1. MnP-type PtGe (No. 62): PBEsol with the coupling to phonons Sommerfeld coefficient γ 1.55 mJ/(mol K²) [measured: Sommerfeld coefficient = 1.39 mJ/(mol K²) (below 6 K, from the heat capacity, on a polycrystal)]
2. Ge1 Pd1 Sc1 (No. 189): PBEsol with the coupling to phonons Sommerfeld coefficient γ 7.17 mJ/(mol K²) [measured: Sommerfeld coefficient = 6.39 mJ/(mol K²) (from 1 to 5 K, from the heat capacity, on a polycrystal)]
3. MnP-type RhGe: PBEsol with the coupling to phonons Sommerfeld coefficient γ 3.84 mJ/(mol K²) [measured: Sommerfeld coefficient = 3.54 mJ/(mol K²) (below 6 K, from the heat capacity, on a polycrystal)]